Simulation summary

L12 GaNi3 by DFT-r2SCAN => maximum local moment m_max 0.38 μB, magnetisation μ_0M 0.25 T, abs((N_↑ − N_↓)/(N_↑ + N_↓)) at E_F 59 %, ferromagnetic stabilization energy relative to the lowest competing magnetic order 29 meV per magnetic atom [measured: GaNi3 (Pm-3m): saturation moment per atom = 0.029 μB (doped with 0.1 at.% Fe; printed per Fe atom, magnetization)]
AsBiMnO5 (space group P-1, triclinic) by r2SCAN+rVV10 => maximum local moment m_max 4.15 μB, magnetisation μ_0M 0.00 T, ferromagnetic stabilization energy relative to the lowest competing magnetic order -8 meV per magnetic atom
BaCo2O5Sm (space group P4/mmm, tetragonal) by r2SCAN+U (remark: 4f moments left out) => maximum local moment m_max 2.23 μB, magnetisation μ_0M 0.00 T, abs((N_↑ − N_↓)/(N_↑ + N_↓)) at E_F 0.0 %, ferromagnetic stabilization energy relative to the lowest competing magnetic order -36 meV per magnetic atom
CePtSn (space group Cmc21, orthorhombic) by DFT-r2SCAN => maximum local moment m_max 0.99 μB, abs((N_↑ − N_↓)/(N_↑ + N_↓)) at E_F 0.0 % [measured: CePtSn (Pnma): ordered moment = 0.84 μB (for Ce, the root mean square of a modulated moment, at 2 K, by neutron diffraction, on a single crystal)]
Br4Li2Mn (space group I-4, tetragonal) by r2SCAN+U (remark: the magnetic order is undecided) => maximum local moment m_max 4.45 μB, magnetisation μ_0M 0.29 T, ferromagnetic stabilization energy relative to the lowest competing magnetic order 0.0 meV per magnetic atom
CrO5ScZr (space group Cmc21, orthorhombic) by DFT-PBE => maximum local moment m_max 2.36 μB, magnetisation μ_0M 0.34 T, ferromagnetic stabilization energy relative to the lowest competing magnetic order 0.0 meV per magnetic atom
CaFe2O5Sr (space group C2, monoclinic) by PBE+U => maximum local moment m_max 3.77 μB, magnetisation μ_0M 0.00 T, ferromagnetic stabilization energy relative to the lowest competing magnetic order -275 meV per magnetic atom
Cd4Ni3Co2Se9 (space group C2) by DFT-r2SCAN => maximum local moment m_max 2.25 μB, magnetisation μ_0M 0.00 T, ferromagnetic stabilization energy relative to the lowest competing magnetic order -125 meV per magnetic atom
RhSiY4 (space group P4/mcc, tetragonal) by DFT-r2SCAN => maximum local moment m_max 0.16 μB, magnetisation μ_0M 0.13 T, abs((N_↑ − N_↓)/(N_↑ + N_↓)) at E_F 23 %, ferromagnetic stabilization energy relative to the lowest competing magnetic order 23 meV per magnetic atom
trivanadium heptoxide (V3O7) (space group P21/m, monoclinic) by r2SCAN+U (remark: the magnetic order is undecided) => maximum local moment m_max 0.71 μB, magnetisation μ_0M 0.08 T, ferromagnetic stabilization energy relative to the lowest competing magnetic order 0.7 meV per magnetic atom
Cl3CrLi (space group Cc, monoclinic) by r2SCAN+U => maximum local moment m_max 3.46 μB, magnetisation μ_0M 0.46 T, ferromagnetic stabilization energy relative to the lowest competing magnetic order 9.2 meV per magnetic atom
MnO (space group Pmn21) by r2SCAN+U => maximum local moment m_max 4.02 μB, magnetisation μ_0M 0.00 T, ferromagnetic stabilization energy relative to the lowest competing magnetic order -127 meV per magnetic atom [measured: MnO (Fm-3m): ordered moment = 4.79 μB (for Mn)]
NiO5PV (space group C2/c, monoclinic) by r2SCAN+U => maximum local moment m_max 1.72 μB, magnetisation μ_0M 0.53 T, ferromagnetic stabilization energy relative to the lowest competing magnetic order 6.7 meV per magnetic atom
Cu2F8Ti (space group P-1, triclinic) by r2SCAN+U => maximum local moment m_max 0.75 μB, magnetisation μ_0M 0.00 T, ferromagnetic stabilization energy relative to the lowest competing magnetic order -176.1 meV per magnetic atom
NiSeS (space group P2/m) by DFT-r2SCAN => maximum local moment m_max 1.26 μB, magnetisation μ_0M 0.00 T, abs((N_↑ − N_↓)/(N_↑ + N_↓)) at E_F 0.0 %, ferromagnetic stabilization energy relative to the lowest competing magnetic order -126 meV per magnetic atom
CaCo2Ga3 (space group Cmcm) by DFT-r2SCAN => maximum local moment m_max 1.47 μB, magnetisation μ_0M 0.00 T, abs((N_↑ − N_↓)/(N_↑ + N_↓)) at E_F 0.0 %, ferromagnetic stabilization energy relative to the lowest competing magnetic order -18 meV per magnetic atom